Calculated properties

r²SCAN+rVV10 run on Hg3Au2S4 in Pban finished: shear modulus = 8 GPa, Young's modulus = 21 GPa
r²SCAN+U run on BiCeF4Th in No. 186 finished: shear modulus = 43 GPa, Young's modulus = 113 GPa
r2SCAN meta-GGA run on BiHo2O3Tb in No. 12 finished: shear modulus = 50 GPa, Young's modulus = 130 GPa
r2SCAN meta-GGA run on CSiTi2 in No. 194 finished: shear modulus = 128 GPa, Young's modulus = 308 GPa
DFT (PBE) run on Lu2Pd4SnZn in No. 141 finished: shear modulus = 21.7 GPa, Young's modulus = 61 GPa
r2SCAN meta-GGA run on As2BaBe2 in No. 164 finished: shear modulus = 41.6 GPa, Young's modulus = 103 GPa
r2SCAN meta-GGA run on Al5SiTi2 in No. 115 finished: shear modulus = 105 GPa, Young's modulus = 245 GPa
r2SCAN meta-GGA run on Ag2Cs2Te4Zr in No. 21 finished: shear modulus = 11 GPa, Young's modulus = 28 GPa
r²SCAN+rVV10 run on CsF4Sc in No. 123 finished: shear modulus = 23 GPa, Young's modulus = 59 GPa
r2SCAN meta-GGA run on Ag2GdSi2 in No. 139 finished: shear modulus = 59.4 GPa, Young's modulus = 150 GPa
r2SCAN meta-GGA run on EuCr2B6 in Immm finished: shear modulus = 184 GPa, Young's modulus = 429 GPa
r²SCAN+rVV10 run on CEuN2 in No. 62 finished: shear modulus = 15 GPa, Young's modulus = 41 GPa
r2SCAN meta-GGA run on AlN2Ta in No. 194 finished: shear modulus = 252 GPa, Young's modulus = 598 GPa
r2SCAN meta-GGA run on InKO8S2 in No. 148 finished: shear modulus = 22.5 GPa, Young's modulus = 52 GPa
r²SCAN+rVV10 run on AuCsTe2 in No. 127 finished: shear modulus = 10 GPa, Young's modulus = 27 GPa
r2SCAN meta-GGA run on MgNaO4V in No. 7 finished: shear modulus = 16 GPa, Young's modulus = 41 GPa
r2SCAN meta-GGA run on Pd4RhZn5 in No. 83, NM calculation finished: shear modulus = 61 GPa, Young's modulus = 164 GPa
DFT (PBE) run on H2Na2O in No. 10 finished: shear modulus = 6 GPa, Young's modulus = 16 GPa
r2SCAN meta-GGA run on CuMn3Si4 in No. 146 finished: shear modulus = 112 GPa, Young's modulus = 281 GPa
r2SCAN meta-GGA run on CoPd3Sn4 in No. 6, NM calculation finished: shear modulus = 41 GPa, Young's modulus = 110 GPa
r2SCAN meta-GGA run on AuBiGd in No. 194 finished: shear modulus = 27 GPa, Young's modulus = 72 GPa
r2SCAN meta-GGA run on BeScSi2Ti in No. 127 finished: shear modulus = 92 GPa, Young's modulus = 220 GPa
r2SCAN meta-GGA run on Ni3SiV2 in No. 166 finished: shear modulus = 128 GPa, Young's modulus = 317 GPa
r2SCAN meta-GGA run on LiBO2 in C222 finished: shear modulus = 114 GPa, Young's modulus = 283 GPa
r²SCAN+rVV10 run on AsGaO3 in No. 148 finished: shear modulus = 31 GPa, Young's modulus = 77 GPa
r²SCAN+U run on Ni2P2O7 in C2/m finished: shear modulus = 68 GPa, Young's modulus = 178 GPa
DFT (PBE) run on O5Re2 in No. 15 finished: shear modulus = 103 GPa, Young's modulus = 256 GPa
r²SCAN+rVV10 run on Rb2Tl2Al3F13 in P2/m finished: shear modulus = 15.5 GPa, Young's modulus = 40.1 GPa
r2SCAN meta-GGA run on AlCV2 MAX phase in No. 194 finished: shear modulus = 138.6 GPa, Young's modulus = 333 GPa [measured: shear modulus 116 GPa (polycrystal, ultrasonic speeds of sound), Young's modulus 277 GPa (polycrystal, ultrasonic speeds of sound)]
DFT (PBE) run on B8MoNb2 in No. 12 finished: shear modulus = 228 GPa, Young's modulus = 531 GPa
r2SCAN meta-GGA run on AlPtY in No. 62 finished: shear modulus = 37 GPa, Young's modulus = 101 GPa
r²SCAN+rVV10 run on MgMn2O6Pb in No. 148 finished: shear modulus = 44 GPa, Young's modulus = 106 GPa